DFT results

PdTe (space group Fm-3m, #225) / r²SCAN (remark: metallic, and in good metals electrons carry most of the heat) / B/G ratio: 3.94 / compressional wave velocity: 3.90 km s⁻¹ / transverse acoustic velocity: 1.70 km s⁻¹ / vm: 1.92 km s⁻¹ / θ_Debye: 205 K / minimum lattice thermal conductivity: 0.52 W m⁻¹ K⁻¹; vs observed: PdTe (NiAs-type hexagonal, P63/mmc): Debye temperature 213 K (single crystal, calorimetric, low-temperature specific heat)
Mg(VO)2(PO4)2 (space group P21/c) / r2SCAN+U / B/G ratio: 1.74 / compressional wave velocity: 7.38 km s⁻¹ / transverse acoustic velocity: 4.21 km s⁻¹ / vm: 4.68 km s⁻¹ / θ_Debye: 619 K / minimum lattice thermal conductivity: 1.7 W m⁻¹ K⁻¹
MgZnNi4O8 (space group C2/m, #12) / r2SCAN+U / B/G ratio: 1.85 / compressional wave velocity: 7.08 km s⁻¹ / transverse acoustic velocity: 3.97 km s⁻¹ / vm: 4.42 km s⁻¹ / θ_Debye: 609 K / minimum lattice thermal conductivity: 1.8 W m⁻¹ K⁻¹
NbRhSn half-Heusler / r²SCAN / B/G ratio: 2.41 / compressional wave velocity: 5.45 km s⁻¹ / transverse acoustic velocity: 2.82 km s⁻¹ / vm: 3.15 km s⁻¹ / θ_Debye: 349 K / minimum lattice thermal conductivity: 0.85 W m⁻¹ K⁻¹
Zr7As2P2 (space group Imm2, #44) / r²SCAN (remark: metallic, and in good metals electrons carry most of the heat) / B/G ratio: 2.08 / compressional wave velocity: 5.86 km s⁻¹ / transverse acoustic velocity: 3.17 km s⁻¹ / vm: 3.54 km s⁻¹ / θ_Debye: 391 K / minimum lattice thermal conductivity: 0.94 W m⁻¹ K⁻¹
C7H5KO5S (space group P-1, #2) / r2SCAN+rVV10 / B/G ratio: 2.54 / compressional wave velocity: 4.14 km s⁻¹ / transverse acoustic velocity: 2.10 km s⁻¹ / vm: 2.36 km s⁻¹ / θ_Debye: 316 K / minimum lattice thermal conductivity: 0.94 W m⁻¹ K⁻¹
CaTiF6 (space group Fm-3m, #225) / r²SCAN / B/G ratio: 2.48 / compressional wave velocity: 6.40 km s⁻¹ / transverse acoustic velocity: 3.28 km s⁻¹ / vm: 3.67 km s⁻¹ / θ_Debye: 421 K / minimum lattice thermal conductivity: 1.1 W m⁻¹ K⁻¹
MgZr2Zn2 (space group P4/mbm, #127) / r²SCAN (remark: metallic, and in good metals electrons carry most of the heat) / B/G ratio: 1.88 / compressional wave velocity: 5.32 km s⁻¹ / transverse acoustic velocity: 2.97 km s⁻¹ / vm: 3.30 km s⁻¹ / θ_Debye: 367 K / minimum lattice thermal conductivity: 0.87 W m⁻¹ K⁻¹
LiZnP3O9 (space group P212121) / r²SCAN / B/G ratio: 1.91 / compressional wave velocity: 6.63 km s⁻¹ / transverse acoustic velocity: 3.68 km s⁻¹ / vm: 4.10 km s⁻¹ / θ_Debye: 549 K / minimum lattice thermal conductivity: 1.6 W m⁻¹ K⁻¹
Li2CrF6 (space group P2_1/c, #14) / r2SCAN+U / B/G ratio: 1.78 / compressional wave velocity: 5.55 km s⁻¹ / transverse acoustic velocity: 3.15 km s⁻¹ / vm: 3.50 km s⁻¹ / θ_Debye: 481 K / minimum lattice thermal conductivity: 1.4 W m⁻¹ K⁻¹
Sc5MgIn2 (space group Amm2) / r²SCAN (remark: metallic, and in good metals electrons carry most of the heat) / B/G ratio: 1.82 / compressional wave velocity: 5.07 km s⁻¹ / transverse acoustic velocity: 2.85 km s⁻¹ / vm: 3.17 km s⁻¹ / θ_Debye: 333 K / minimum lattice thermal conductivity: 0.74 W m⁻¹ K⁻¹
BiSc(PO4)2 (space group P-3m1, #164) / r²SCAN / B/G ratio: 2.73 / compressional wave velocity: 6.28 km s⁻¹ / transverse acoustic velocity: 3.11 km s⁻¹ / vm: 3.49 km s⁻¹ / θ_Debye: 442 K / minimum lattice thermal conductivity: 1.3 W m⁻¹ K⁻¹
Li4MnSn2Se7 (space group Cc, #9) / r2SCAN+rVV10 / B/G ratio: 2.54 / compressional wave velocity: 3.51 km s⁻¹ / transverse acoustic velocity: 1.78 km s⁻¹ / vm: 2.00 km s⁻¹ / θ_Debye: 203 K / minimum lattice thermal conductivity: 0.46 W m⁻¹ K⁻¹
Sr2Pd4GaSi3 (space group P-4m2, #115) / r²SCAN (remark: metallic, and in good metals electrons carry most of the heat) / B/G ratio: 2.86 / compressional wave velocity: 4.73 km s⁻¹ / transverse acoustic velocity: 2.31 km s⁻¹ / vm: 2.60 km s⁻¹ / θ_Debye: 291 K / minimum lattice thermal conductivity: 0.74 W m⁻¹ K⁻¹
Sr2Au4Ga3Sn (space group P-4m2, #115) / r²SCAN (remark: metallic, and in good metals electrons carry most of the heat) / B/G ratio: 3.10 / compressional wave velocity: 3.35 km s⁻¹ / transverse acoustic velocity: 1.59 km s⁻¹ / vm: 1.79 km s⁻¹ / θ_Debye: 189 K / minimum lattice thermal conductivity: 0.46 W m⁻¹ K⁻¹
Ta2Au (space group P4_2/mnm, #136) / r²SCAN (remark: metallic, and in good metals electrons carry most of the heat) / B/G ratio: 2.31 / compressional wave velocity: 4.42 km s⁻¹ / transverse acoustic velocity: 2.32 km s⁻¹ / vm: 2.59 km s⁻¹ / θ_Debye: 297 K / minimum lattice thermal conductivity: 0.75 W m⁻¹ K⁻¹
VSiP (space group C2/m, #12) / r²SCAN (remark: metallic, and in good metals electrons carry most of the heat) / B/G ratio: 1.00 / compressional wave velocity: 9.17 km s⁻¹ / transverse acoustic velocity: 6.00 km s⁻¹ / vm: 6.57 km s⁻¹ / θ_Debye: 849 K / minimum lattice thermal conductivity: 2.2 W m⁻¹ K⁻¹
Ti2Pd3Sn (space group P-3m1) / r²SCAN (remark: metallic, and in good metals electrons carry most of the heat) / B/G ratio: 6.48 / compressional wave velocity: 4.51 km s⁻¹ / transverse acoustic velocity: 1.61 km s⁻¹ / vm: 1.83 km s⁻¹ / θ_Debye: 215 K / minimum lattice thermal conductivity: 0.67 W m⁻¹ K⁻¹
Cu5Au4Zn (space group C2/m, #12) / r²SCAN (remark: metallic, and in good metals electrons carry most of the heat) / B/G ratio: 4.25 / compressional wave velocity: 3.84 km s⁻¹ / transverse acoustic velocity: 1.63 km s⁻¹ / vm: 1.84 km s⁻¹ / θ_Debye: 226 K / minimum lattice thermal conductivity: 0.67 W m⁻¹ K⁻¹
Sr5Zn2Al (space group I4/mcm, #140) / r²SCAN (remark: metallic, and in good metals electrons carry most of the heat) / B/G ratio: 1.72 / compressional wave velocity: 3.52 km s⁻¹ / transverse acoustic velocity: 2.01 km s⁻¹ / vm: 2.23 km s⁻¹ / θ_Debye: 201 K / minimum lattice thermal conductivity: 0.38 W m⁻¹ K⁻¹
CsMgCl3 (space group P63/mmc) / r2SCAN+rVV10 / B/G ratio: 2.02 / compressional wave velocity: 3.25 km s⁻¹ / transverse acoustic velocity: 1.78 km s⁻¹ / vm: 1.98 km s⁻¹ / θ_Debye: 196 K / minimum lattice thermal conductivity: 0.42 W m⁻¹ K⁻¹
SrY2Te4 (space group P2/m) / r2SCAN+rVV10 / B/G ratio: 1.55 / compressional wave velocity: 3.56 km s⁻¹ / transverse acoustic velocity: 2.10 km s⁻¹ / vm: 2.32 km s⁻¹ / θ_Debye: 209 K / minimum lattice thermal conductivity: 0.39 W m⁻¹ K⁻¹
Sr3Ca2Si2N6 (space group C2/c, #15) / r²SCAN / B/G ratio: 1.94 / compressional wave velocity: 6.42 km s⁻¹ / transverse acoustic velocity: 3.55 km s⁻¹ / vm: 3.95 km s⁻¹ / θ_Debye: 471 K / minimum lattice thermal conductivity: 1.2 W m⁻¹ K⁻¹
K6InTe4Cl (space group P6_3mc, #186) / r2SCAN+rVV10 / B/G ratio: 1.64 / compressional wave velocity: 2.96 km s⁻¹ / transverse acoustic velocity: 1.72 km s⁻¹ / vm: 1.90 km s⁻¹ / θ_Debye: 171 K / minimum lattice thermal conductivity: 0.32 W m⁻¹ K⁻¹
WCoP (space group Pnma, #62) / r²SCAN (remark: metallic, and in good metals electrons carry most of the heat) / B/G ratio: 2.26 / compressional wave velocity: 6.03 km s⁻¹ / transverse acoustic velocity: 3.18 km s⁻¹ / vm: 3.55 km s⁻¹ / θ_Debye: 463 K / minimum lattice thermal conductivity: 1.3 W m⁻¹ K⁻¹
Tm3Ni6Si2 (space group Im-3m, #229) / r²SCAN (remark: metallic, and in good metals electrons carry most of the heat) / B/G ratio: 1.71 / compressional wave velocity: 5.08 km s⁻¹ / transverse acoustic velocity: 2.91 km s⁻¹ / vm: 3.23 km s⁻¹ / θ_Debye: 394 K / minimum lattice thermal conductivity: 1.0 W m⁻¹ K⁻¹
ZrTa2Ga (space group Cmcm, #63) / r²SCAN (remark: metallic, and in good metals electrons carry most of the heat) / B/G ratio: 2.64 / compressional wave velocity: 4.44 km s⁻¹ / transverse acoustic velocity: 2.23 km s⁻¹ / vm: 2.50 km s⁻¹ / θ_Debye: 280 K / minimum lattice thermal conductivity: 0.70 W m⁻¹ K⁻¹
BaAg2AlSe4 (space group I222, #23) / r2SCAN+rVV10 (remark: metallic, and in good metals electrons carry most of the heat) / B/G ratio: 2.50 / compressional wave velocity: 3.63 km s⁻¹ / transverse acoustic velocity: 1.85 km s⁻¹ / vm: 2.08 km s⁻¹ / θ_Debye: 210 K / minimum lattice thermal conductivity: 0.47 W m⁻¹ K⁻¹
Y4CoNi3 (space group Pmm2) / r²SCAN (remark: metallic, and in good metals electrons carry most of the heat) / B/G ratio: 3.14 / compressional wave velocity: 4.16 km s⁻¹ / transverse acoustic velocity: 1.97 km s⁻¹ / vm: 2.21 km s⁻¹ / θ_Debye: 241 K / minimum lattice thermal conductivity: 0.60 W m⁻¹ K⁻¹
Gd2Ti2O7 (space group Fd-3m) / r²SCAN / B/G ratio: 1.88 / compressional wave velocity: 7.23 km s⁻¹ / transverse acoustic velocity: 4.03 km s⁻¹ / vm: 4.49 km s⁻¹ / θ_Debye: 584 K / minimum lattice thermal conductivity: 1.6 W m⁻¹ K⁻¹
CuScSn2S5 (space group Cmc2_1, #36) / r²SCAN / B/G ratio: 1.94 / compressional wave velocity: 4.57 km s⁻¹ / transverse acoustic velocity: 2.52 km s⁻¹ / vm: 2.81 km s⁻¹ / θ_Debye: 297 K / minimum lattice thermal conductivity: 0.67 W m⁻¹ K⁻¹
Zr5P2Te4 (space group R-3m, #166) / r2SCAN+rVV10 (remark: metallic, and in good metals electrons carry most of the heat) / B/G ratio: 1.69 / compressional wave velocity: 4.09 km s⁻¹ / transverse acoustic velocity: 2.36 km s⁻¹ / vm: 2.62 km s⁻¹ / θ_Debye: 272 K / minimum lattice thermal conductivity: 0.60 W m⁻¹ K⁻¹